Simulation summary

crystal & symmetry & functional & remark & result & measured \\
\hline
AsPtTi & P-62m, #189 & r²SCAN+rVV10 & - & maximum magnetic moment on an individual atom 0.73 μ_B; spontaneous magnetization 0.00 T; absolute value of the spin polarization at E_F 0.0 %; ferromagnetic stabilization energy relative to the lowest competing magnetic order -11 meV per magnetic atom & - \\
Cs2CuO2 & Ibam & r²SCAN & - & maximum magnetic moment on an individual atom 0.58 μ_B; spontaneous magnetization 0.00 T; ferromagnetic stabilization energy relative to the lowest competing magnetic order -6 meV per magnetic atom & - \\
FeLiMnO3 & C222, #21 & PBE+U & - & maximum magnetic moment on an individual atom 4.00 μ_B; spontaneous magnetization 0.00 T; ferromagnetic stabilization energy relative to the lowest competing magnetic order -250 meV per magnetic atom & - \\
B4LiMn & Immm, #71 & r²SCAN & - & maximum magnetic moment on an individual atom 2.79 μ_B; spontaneous magnetization 0.00 T; absolute value of the spin polarization at E_F 0.0 %; ferromagnetic stabilization energy relative to the lowest competing magnetic order -114.6 meV per magnetic atom & - \\
MnFe2Cl7 & P-1 & r²SCAN+rVV10 & - & maximum magnetic moment on an individual atom 4.29 μ_B; spontaneous magnetization 0.22 T; ferromagnetic stabilization energy relative to the lowest competing magnetic order -89 meV per magnetic atom & - \\
CrCuF6 & R-3, #148 & r²SCAN+U & - & maximum magnetic moment on an individual atom 2.44 μ_B; spontaneous magnetization 0.65 T & - \\
AlB2Fe2 MAB phase & - & r²SCAN & - & maximum magnetic moment on an individual atom 1.56 μ_B; spontaneous magnetization 0.77 T; absolute value of the spin polarization at E_F 77 %; ferromagnetic stabilization energy relative to the lowest competing magnetic order 15 meV per magnetic atom & ordered moment = 1 μB (orthorhombic AlFe2B2 type, powder, for Fe, magnetometry), saturation moment per atom = 0.48 μB (2 K, saturation magnetisation) \\
FeHfO13Ta4 & Amm2, #38 & GGA-PBE & - & maximum magnetic moment on an individual atom 3.33 μ_B; spontaneous magnetization 0.00 T; absolute value of the spin polarization at E_F 0.0 %; ferromagnetic stabilization energy relative to the lowest competing magnetic order -27 meV per magnetic atom & - \\
CuF4Ni & P21/c, #14 & r²SCAN & - & maximum magnetic moment on an individual atom 1.69 μ_B; spontaneous magnetization 0.00 T; ferromagnetic stabilization energy relative to the lowest competing magnetic order -29 meV per magnetic atom & - \\
H2Mn2O7Sr3 & C2, #5 & r²SCAN+U+rVV10 & - & maximum magnetic moment on an individual atom 3.15 μ_B; spontaneous magnetization 0.00 T; ferromagnetic stabilization energy relative to the lowest competing magnetic order -45 meV per magnetic atom & - \\
EuS2Sn & Pmc21, #26 & r²SCAN+rVV10 & the magnetic order is undecided & maximum magnetic moment on an individual atom 6.79 μ_B; spontaneous magnetization 0.00 T; absolute value of the spin polarization at E_F 0.0 %; ferromagnetic stabilization energy relative to the lowest competing magnetic order -2 meV per magnetic atom & - \\
NbSiY & I4/mmm, #139 & r²SCAN & - & maximum magnetic moment on an individual atom 0.18 μ_B; spontaneous magnetization 0.00 T; absolute value of the spin polarization at E_F 0.0 %; ferromagnetic stabilization energy relative to the lowest competing magnetic order -14 meV per magnetic atom & - \\